We ran HSE06 hybrid DFT on CaGeIn4O8 (R3m) and found that its calculated smallest direct gap is 2.715 eV.

When K2HoScTe4 (P2/m) is calculated with r2SCAN+rVV10, the formation energy is -1.56 eV/atom.

When cubic Na3Sb (Fm-3m) (+1% uniaxial strain along [001]) is calculated with TPSS, the calculated smallest direct gap is 0.642 eV. Experiment gives Na3Sb (hexagonal, Na3As type, P63/mmc) a band gap of 1.1 eV (n-type).

We ran r2SCAN meta-GGA on MgTi<sub>2</sub>Fe<sub>8</sub>Ga (R3m, no. 160) and found that its plasma frequency is 3.40 eV, its rms Fermi velocity is 3.22 ×10⁵ m/s, its resistivity times mean free path is 15.6 ×10⁻¹⁶ Ω m², its lowest plasma frequency is 3.36 eV, its highest plasma frequency is 3.42 eV and its resistivity times mean free path along best axis is 15.3 ×10⁻¹⁶ Ω m².

When TiAgAl (Cmcm, no. 63) is calculated with r2SCAN meta-GGA, the interband ε2 (3 eV) is 14 and the interband ε2 (5 eV) is 9.7.

We ran r2SCAN meta-GGA on the PdSbO<sub>4</sub> (11-1) surface (P2<sub>1</sub>/c, no. 14) and found that its surface energy is 0.85 J/m2.

We ran r2SCAN meta-GGA on Mn4N3 (Cmmm) and found that its density is 6.14 g/cm³, its energy above competing phases is 29 meV/atom, its cohesive energy is 4.45 eV/atom and its states at Fermi level is 0.32 per eV per atom.

When a-As-S-Te (35 at.% S and 25 at.% Te, balance As) is calculated with r2SCAN+rVV10 (remark: a learned potential made the glass), the mean Born charge (As) is 1.60 e, the mean Born charge (S) is -1.51 e and the mean Born charge (Te) is -0.42 e.

We ran r2SCAN meta-GGA on Fr<sub>3</sub>Ru<sub>2</sub>O<sub>8</sub> (R-3m, no. 166) and found that its calculated whole band gap of the insulating spin is 3.09 eV.

We ran HSE06 hybrid DFT on Ra<sub>3</sub>GaN<sub>3</sub> (Cmcm, no. 63) and found that its calculated band gap is 0.93 eV.

We ran r2SCAN meta-GGA on Cu<sub>2</sub>ZnSiTe<sub>2</sub>S<sub>2</sub> (C2, no. 5) and found that its electron density of states mass is 0.20 m_e, its effective density of conduction states at 300 K is 2.2e+18 per cm³, its distance to the next conduction band is 0.55 eV, its hole mass is 0.99 m_e, its hole density of states mass is 1.7 m_e and its effective density of valence states at 300 K is 5.8e+19 per cm³.

We ran HSE06 hybrid DFT on CaMgPH (P4/nmm) and found that its lowest optical phonon at the zone centre (negative if imaginary) is 84.89 cm⁻¹.

When Fe<sub>3</sub>BO<sub>6</sub> (Pnma, no. 62) is calculated with r2SCAN+U, the volume is 9.6 Å³/atom. Experiment gives it a volume of 9.57 Å³/atom (diffraction).

We ran r2SCAN meta-GGA on MnAl12 (Im-3) and found that its shear modulus is 66 GPa and its Young's modulus is 156 GPa.

We ran PET-OMat-S (machine-learned potential) on V<sub>2</sub>InO<sub>6</sub> (C2/m, no. 12) (+2.25% biaxial strain in the (001) plane, other dimensions held) and found that its energy relative to the unstrained cell is 12.78 meV/atom and its mean in-plane stress, positive in tension is 7.261 GPa.

When Cu<sub>2</sub>NiO<sub>3</sub> (Pmmn, no. 59) is calculated with DFT (PBEsol) (remark: not the ground state), the density of states within about 0.4 eV of the Fermi level is 0.484 states/eV per atom, the spin polarisation near the Fermi level is 1.76 % and the largest spin moment on one atom is 1.378 μB.

We ran r2SCAN with HSE06 band edges on vanadium on the Zn site in AgZnVO<sub>4</sub> (I-4, no. 82) (in equilibrium with the phases into which the crystal would decompose) (remark: further charges may be stable) and found that its formation energy with Fermi level at valence band top (charge +1) is 1.01 eV and its formation energy with Fermi level at valence band top (charge 0) is 3.87 eV.

We ran r2SCAN meta-GGA on Hf<sub>2</sub>Si on a Si (100) substrate, with segregated Ba and found that its interface energy is 1.04 J/m².

We ran r2SCAN meta-GGA on YFeCoB2 (I-4m2) and found that its nearest neighbours (Co–B) is 1.97 Å, its nearest neighbours (Fe–B) is 1.97 Å and its nearest neighbours (Y–Fe) is 2.93 Å.

We ran r2SCAN with HSE06 band edges on FeGe on an InP (110) substrate (remark: this method failed a lab check: a barrier's change between two contacts on one III–V crystal; this method failed a lab check: a barrier's change between two nitrides or other such compounds on Si or Ge) and found that its electron barrier is 0.260 eV and its hole barrier is 1.08 eV.

When the N–F complex (N<sub>O</sub>–F<sub>i</sub>) in InGaZnO<sub>4</sub> (P2/m, no. 10) (an ordered alloy) is calculated with HSE06 hybrid DFT (remark: N_O–F_i(+2) can rearrange into a lower defect; N_O–F_i(+1) can rearrange into a lower defect; the host may rearrange around N_O–F_i(+1); N_O–F_i can rearrange into a lower defect), the transition level above valence band (+2/+1) is 0.04 eV and the transition level below conduction band (+2/+1) is 2.94 eV.

We ran optB86b-vdW on 2H-MoSe<sub>2</sub> and found that its barrier to sliding is 2.80 meV/Å² and its barrier to sliding, at the harder gap if there are two is 2.80 meV/Å².

We ran DD-RSH-CAM on Cu on Mg's site in CsMgH3 (R-3m) (site 6c at 0 0 0.38) (remark: further charges may be stable) and found that its transition level above valence band (0/-1) is 3.41 eV and its transition level below conduction band (0/-1) is 1.60 eV.

We ran r2SCAN meta-GGA on PtZn3 (Pm-3m) and found that its density is 11.63 g/cm³, its energy above competing phases is 46 meV/atom, its cohesive energy is 2.92 eV/atom and its states at Fermi level is 0.26 per eV per atom.

We ran r2SCAN+rVV10 on CsErZnTe<sub>3</sub> (Cmcm, no. 63) (at 300 K) and found that its frequency below which heat is carried (50%) is 33 cm-1 and its frequency below which heat is carried (90%) is 78 cm-1.

When Be<sub>5</sub>CO<sub>5</sub> (Imm2, no. 44) (temperature: 300, grain: 20) is calculated with Boltzmann equation in the hybrid HSE06, the mean lattice thermal conductivity at 300 K by the Boltzmann equation in HSE06 is 35.59 W/(m K), the mean width of the phonons, as a share of their frequency, at 300 K by the Boltzmann equation in HSE06 is 4.67 % and the mean lattice thermal conductivity in HSE06 at 300 K in grains of 20 nm is 13.6 W/(m K).

When Mg0.125Zn0.875O/Mg0.25Cd0.125Zn0.625O on GaN(0001) is calculated with HSE06+SOC, the electron barrier from the first layer into the second is -0.191 eV, the calculated first layer's gap is 2.73 eV and the calculated second layer's gap is 2.66 eV.

When PdHfF6 (P-31c) is calculated with r2SCAN meta-GGA, the mean spins with what they induce (Pd) is 2 μB.

When CaCr<sub>4</sub>C<sub>4</sub> (I4/m, no. 87) is calculated with r2SCAN meta-GGA, the bulk modulus is 188 GPa.

We ran r2SCAN meta-GGA on Li<sub>3</sub>Ag<sub>2</sub>Cu (Amm2, no. 38) (-1% biaxial strain in the (001) plane) and found that its lattice constant a is 4.410 Å, its lattice constant b is 2.793 Å, its lattice constant c is 14.66 Å, its density is 5.520 g/cm³, its mean distance to the nearest neighbour is 2.699 Å and its shortest distance from Ag to its first shell of neighbours is 2.679 Å.

When SrGeSe<sub>2</sub> (P2<sub>1</sub>/c, no. 14) is calculated with r2SCAN meta-GGA, the bulk modulus is 18 GPa.

When CeCoGa (Pnma, no. 62) is calculated with r2SCAN meta-GGA, the magnetic moment is 0.00 μB/atom.